[r2SCAN+U] FeTiO3 [P1] (remark: the magnetic order is undecided): largest atomic moment = 3.84 μB, magnetisation = 0.33 T, lead of parallel spins over the best other order = -47 meV per magnetic atom [measured: FeTiO3 (R-3): ordered moment = 4 μB (for Fe, approximate, neutron diffraction)]
[DFT-PBEsol] cuprite (Cu2O), at a pressure of 16 GPa: volume = 11.5 Å³ per atom [measured: Cu2O (Pn-3m) at ambient pressure: volume = 12.96 Å³/atom (diffraction)]
[r2SCAN with independent particles and HSE06's gap] NaZn3GaO5 [P1], gap: HSE06, wavelength: 589, thickness: 500: electronic permittivity by independent particles = 3.37
[DFT-r2SCAN] Cs2HF [P4/mmm]: density = 4.68 g/cm³, energy above competing phases = 53 meV/atom, cohesive energy = 2.65 eV/atom
[DFT-HSE06] Li2ZnGeS4 [Pmn21]: formation energy = -1.01 eV per atom
[DFT-r2SCAN] Rh2Ge3Te3 [R-3]: formation energy = -0.39 eV per atom
[r2SCAN, of the electrons alone, at long wavelengths] MgAl2Se4 [R-3m]: birefringence = 0.058, refractive index = 2.297
[DFT (LDA)] AlB2-type YSi2 (remark: without LO-TO splitting): highest zone-center phonon frequency = 428 cm⁻¹
[DFT-r2SCAN] Fe3Si [Pm-3m]: root-mean-square Fermi velocity = 5.34 10⁵ m/s, excess of the majority spin's squared plasma frequency over the minority's = 18.7 eV²
[PET-OMAD-S (machine-learned potential)] cubic ReO3 [Pm-3m], -0.75% uniaxial strain parallel to [110]: lowest optical phonon at the zone centre (negative if imaginary) = 351.9 cm⁻¹
[r2SCANh] BaAl4Se7 [Pc]: theoretical least direct gap = 3.54 eV, density = 4.14 g/cm³, energy above competing phases = 16 meV/atom
[DFT-PBE] ordered Cs0.75K0.25Cl [Pm-3m]: mean electron effective mass = 0.45 electron masses
[DFT-r2SCAN] ZrSnF6 [R-3] (remark: without LO-TO splitting): highest zone-center phonon frequency = 599 cm⁻¹
[DFT-PBEsol] anatase HfO2 [I41/amd]: static dielectric constant = 12.8 [measured: HfO2 (phase not stated): static permittivity = 25 (bulk value)]
[DFT-r2SCAN] SrLuO(BO3) [Pnma]: density = 6.03 g/cm³, energy above competing phases = 10 meV/atom, cohesive energy = 6.71 eV/atom
[DFT-r2SCAN] V2MoB6 [R-3m] (remark: doubtful: it includes the strain energy of another functional's geometry): energy of mixing from VB2 and MoB2 in the P6/mmm structure = 3.402 meV/atom
[DFT-r2SCAN] CaLa2PtGe2 [Cmcm]: net magnetic moment = 0.00 μB per atom
[PBEsol+DMFT at 600 K] Mg5Co2O7 [C2/m], double counting: following, kelvin: 600: magnetic ions' share of the states at the poorer edge of the gap by DMFT, taken as 0 if there is no gap or a wide band sets it = 88 %, mean lasting moment of the Co atoms by DMFT = 2.9 μB
[DFT-PBEsol] Au2PbSb [Pmc21]: volume = 22.6 Å³ per atom
[DFT-PBEsol] hcp Cd: resistivity times mean free path, ρλ (in the basal plane) = 12.27 10⁻¹⁶ Ω m², resistivity times mean free path, ρλ (along c) = 11.40 10⁻¹⁶ Ω m²
[r2SCAN+U] RuV3O8 [C2/m]: net magnetic moment = 0.42 μB per atom
[DFT-HSE06] ordered MgS0.5Se0.5 [P3m1], (11-20) surface, film thickness 6.2 Å: theoretical smallest direct gap = 3.823 eV
[optB86b-vdW] PaSe2Cl [Pm]: net magnetic moment = 0.00 μB per atom
[PW91] Pb3CdS4 [R-3m]: theoretical band gap = 0.61 eV